Calculated properties

Q: What does DFT (r2SCAN) give for ScAlO3 perovskite?
A: The static k value is 18.

Task: estimate the DFT (r2SCAN) result for Y3Ni8Ag (space group R3m).
Answer: Y 4d partial density of states at the Fermi level per eV per Y atom 0.34, Ni 3d partial density of states at the Fermi level per eV per Ni atom 0.71 and Ag 4d partial density of states at the Fermi level per eV per Ag atom 0.032

Q: What does DFT (r2SCAN) give for La2AuGa (space group P21/m)?
A: The imaginary part of the interband dielectric function at 0.5 eV is 71, the imaginary part of the interband dielectric function at 0.75 eV is 43, the imaginary part of the interband dielectric function at 1 eV is 32, the imaginary part of the interband dielectric function at 1.25 eV is 29, the imaginary part of the interband dielectric function at 1.5 eV is 22 and the imaginary part of the interband dielectric function at 2 eV is 18.

Task: estimate the r²SCAN+rVV10 result for NaHgAlCl6 (space group C2).
Answer: average QTAIM atomic volume of Na 9.6 Å3, average QTAIM atomic volume of Hg 26.8 Å3, average QTAIM atomic volume of Al 4.6 Å3 and average QTAIM atomic volume of Cl 34.8 Å3

Task: estimate the r²SCAN+U+rVV10 result for Mn5(TeO3)4Cl2 (space group P21/c) (remark: the magnetic order is undecided).
Answer: net spin moment 0.2 μ_B/atom

Task: estimate the r²SCAN+rVV10 with HSE06 band edges result for tetragonal BaTiO3 (100) on top of SrSnO3 (010).
Answer: valence-band offset (BaTiO3 minus SrSnO3) 0.606 eV and conduction-band offset (BaTiO3 minus SrSnO3) 0.317 eV

Task: estimate the DFT (r2SCAN) result for NbFe3Ni12 (space group P4/mmm).
Answer: mean net atomic charge of Nb from Bader analysis 1.27 e, mean net atomic charge of Fe from Bader analysis 0.53 e and mean net atomic charge of Ni from Bader analysis -0.24 e

Q: What does r²SCAN+rVV10 give for I-43d Y2C3(100) on Fm-3m CaS(100) (remark: this method failed a lab check: work of separation)?
A: The ideal work of separation is 0.808 J/m^2.

Task: estimate the DFT (r2SCAN) result for TaMn2Pt9 (space group P4/mmm) (remark: metallic, and in good metals electrons carry most of the heat).
Answer: bulk/shear modulus ratio 2.48, v_l 4.47 km s⁻¹, transverse sound velocity 2.29 km s⁻¹, average speed of sound 2.56 km s⁻¹, T_Debye 308 K and glass limit of κ_lat 0.82 W/m-K

Q: What does DFT (r2SCAN) give for CuCd2F8 (space group C2/m)?
A: The mean atomic volume is 12 Å3/atom.

Task: estimate the SevenNet-l3i5 (machine-learned potential) result for In2CuO4 (space group I4/mmm).
Answer: mean atomic volume 12 Å3/atom
Measurements on it find a volume of 13.51 Å³/atom (diffraction).

Task: estimate the r²SCAN+rVV10 result for Cmmm Nb5B6(010) on P-3m1 Ta2C(10-10).
Answer: ideal work of separation 5.22 J/m^2, shortest interatomic distance across the interface 2.42 angstrom and Φ(Nb5B6) − Φ(Ta2C) 0.371 eV

Q: What does r²SCAN+rVV10 give for a film of MoP2 (111) on Sb2Se3 (100) (remark: this method failed a lab check: work of separation)?
A: The ideal work of separation is 0.957 J/m^2.

Task: estimate the PET-MAD-S 1.6 (machine-learned potential) result for HfAu4Al (space group Cmmm) (remark: without LO-TO splitting).
Answer: highest optical phonon frequency at Γ 193 1/cm

Q: What does DFT (r2SCAN) give for Ti3AlN (space group Pm-3m)?
A: The net spin moment is 0.0 μ_B/atom.

Q: What does r²SCAN+U give for Sr3LaFe4O12 (space group Im-3m)?
A: The incompressibility is 173 GPa.

Task: estimate the r²SCAN+rVV10 result for a film of Hf2S (0001) on Cu (111).
Answer: ideal work of separation 3.95 J/m^2, shortest interatomic distance across the interface 2.52 angstrom and Φ(Hf2S) − Φ(Cu) -0.417 eV

Q: What does DFT (r2SCAN) give for BaPdAgGe2 (space group I-4m2)?
A: The mean atomic volume is 22 Å3/atom.

Task: estimate the r²SCAN+rVV10 result for C5H3N2S2 (space group P21).
Answer: energy above the ground-state hull 342 meV/atom, crystal binding energy relative to isolated atoms 4.91 eV per atom and ρ 1.86 g/cm^3

Q: What does DFT (r2SCAN) give for Ni6Ir (space group C2) (nonmagnetic calculation)?
A: The calculated band-gap energy is 0.0 eV.

Q: What does r²SCAN + spin-orbit coupling give for electrons in CaAs2 (space group P21/m) (remark: The undoped crystal's own electrons and holes change the coefficient by 10 μV/K or more up to 10¹⁹ per cm³ at 300 K, up to 10²⁰ at 600 K and up to 10²⁰ at 900 K, and the second set's often at heavier doping and lower temperature too. Those values hang on the overlap, and on giving electrons and holes the same relaxation time. r2SCAN can close a real gap)?
A: The thermopower S with 1e+18 carriers/cm³ at 600 K is -33 μV K⁻¹, the thermopower S with 1e+19 carriers/cm³ at 600 K is -72 μV K⁻¹, the thermopower S with 1e+20 carriers/cm³ at 600 K is -159 μV K⁻¹ and the thermopower S with 1e+21 carriers/cm³ at 600 K is -81 μV K⁻¹.

Q: What does DFT (r2SCAN) give for Cs4Y2O4(O2) (space group C2/m)?
A: The r2SCAN band gap without spin-orbit coupling is 3.16 eV.

Q: What does WC give for Ga3AlP2As2 (space group Pmm2) (at 1 GPa)?
A: The calculated band-gap energy is 1.1 eV.

Q: What does PET-MAD-S 1.6 (machine-learned potential) give for Cs4BiAsSb4 (space group Fmm2)?
A: The E_form is -0.5 eV per atom.